Crystal & Space group & System & Functional & Remark & Result & expt. \\
\hline
Be$_{13}$Si$_{3}$B$_{6}$C$_{2}$ & #217 & - & HSE & - & calculated E$_{g}$^dir 0.94 eV & - \\
FrKSnO$_{3}$ & #15 & - & HSE & - & calculated E$_{g}$^dir 3.50 eV; calculated band gap with SOC 3.36 eV; calculated lowest direct bandgap including spin-orbit interaction 3.36 eV & - \\
P4O6 & P21/m & - & HSE & - & calculated E$_{g}$^dir 4.88 eV; calculated band gap with SOC 4.82 eV & - \\
PtSe2 & Pbca & - & HSE & - & calculated E$_{g}$^dir 1.89 eV; calculated band gap with SOC 1.51 eV; calculated lowest direct bandgap including spin-orbit interaction 1.85 eV & PtSe2 (1T, P-3m1): band gap 0.62 eV (film, bilayer, scanning tunneling spectroscopy) \\
C18H12Lu2O14 & P-1 & - & HSE & - & calculated E$_{g}$^dir 4.33 eV; calculated band gap with SOC 4.31 eV & - \\
YCmSe$_{3}$ & #63 & - & r2SCAN+rVV10 & - & calculated E$_{g}$^dir 0.84 eV & - \\
Cu$_{2}$Al$_{2}$Se$_{3}$S & #5 & - & HSE & - & calculated E$_{g}$^dir 2.47 eV; calculated band gap with SOC 2.46 eV & - \\
La$_{3}$ScO$_{6}$ & #148 & - & HSE & - & calculated E$_{g}$^dir 5.63 eV; volumetric mass density 5.64 g/cm3 & - \\
Cu$_{3}$PSe$_{3}$S & #8 & - & HSE & - & calculated E$_{g}$^dir 1.51 eV; volumetric mass density 5.10 g/cm3; ΔE vs. competing phases 15 meV per atom & - \\
RaCdOTe & #186 & - & HSE & - & calculated E$_{g}$^dir 2.39 eV; calculated band gap with SOC 2.11 eV; calculated lowest direct bandgap including spin-orbit interaction 2.11 eV & - \\
CsSnI$_{3}$ & #62 & geometry from r2SCAN plus rVV10 nonlocal correlation & r2SCAN0 & it relaxed far from the starting structure & calculated E$_{g}$^dir 1.73 eV & - \\
K3RuH7 & Fmm2 & - & r²SCAN & - & calculated E$_{g}$^dir 3.06 eV & - \\
RbPN$_{2}$ & #15 & - & HSE & - & calculated E$_{g}$^dir 4.64 eV; calculated band gap with SOC 4.64 eV & - \\
BaSrBiSbO$_{6}$ & #2 & - & r²SCAN & - & calculated E$_{g}$^dir 3.20 eV; calculated band gap with SOC 2.03 eV & - \\
ZnTa$_{2}$O$_{6}$ & #146 & - & HSEsol & - & calculated E$_{g}$^dir 5.00 eV; calculated band gap with SOC 4.80 eV; volumetric mass density 8.13 g/cm3; ΔE vs. competing phases 44 meV per atom & ZnTa2O6 (Pbcn): band gap 4.36 eV \\
skutterudite Co$_{2}$Ge$_{3}$S$_{3}$ & - & - & HSE & - & calculated E$_{g}$^dir 1.39 eV; calculated band gap with SOC 1.19 eV & - \\
α-CaSiN$_{2}$ & - & - & HSE & - & calculated E$_{g}$^dir 4.75 eV; calculated band gap with SOC 4.75 eV & optical gap 4.5 eV (at an unstated temperature, by diffuse reflectance), optical gap 4.16 eV (orthorhombic, powder, diffuse reflection spectrum) \\
CsCuS$_{4}$ & #19 & - & HSE & - & calculated E$_{g}$^dir 2.87 eV; calculated band gap with SOC 2.84 eV & - \\
tuite (Ca$_{3}$(PO$_{4}$)$_{2}$) & - & - & GW (G₀W₀@r2SCAN) & - & calculated E$_{g}$^dir 8.94 eV; quasi-particle pole strength at the valence band top 0.81; Z$_{CBM}$ 0.86 & - \\
K$_{5}$AgO$_{2}$S & #123 & - & HSE & - & calculated E$_{g}$^dir 2.98 eV & - \\
Tl3Zn2VF9 & P-3m1 & - & HSE & - & calculated E$_{g}$^dir 2.56 eV; calculated band gap with SOC 2.40 eV & - \\
V2O5 & P4/n & - & HSE & - & calculated E$_{g}$^dir 2.56 eV & V2O5 (Pmmn): smallest direct gap 2.3 eV (powder, diffuse reflectance) \\
BaSb$_{2}$F$_{8}$ & #12 & - & HSE & - & calculated E$_{g}$^dir 6.30 eV; calculated band gap with SOC 5.68 eV; calculated lowest direct bandgap including spin-orbit interaction 6.26 eV & - \\
Sr$_{2}$BeSb$_{2}$ & #132 & - & r2SCANh & - & calculated E$_{g}$^dir 0.64 eV; volumetric mass density 4.72 g/cm3; ΔE vs. competing phases 51 meV per atom & - \\